First-principles data

Crystal & Space group & Functional & Result & lab value \\
\hline
CrMgF6 & R-3, no. 148 & r2SCAN+U & V/N 12.0 Å³/atom & volume 12.29 Å³/atom (diffraction) \\
Be2TeS & P2/m, no. 10 & rVV10 & m_e* 0.51 m_0 & - \\
CsCuIBr6 & P1 & hybrid DFT (HSE06) & calculated band gap 2.02 eV & - \\
CoNbScSi2 & C2/m, no. 12 & N12 & electronic DOS in a window of about ±0.2 eV centered on the Fermi energy 0.727 states/eV per atom & - \\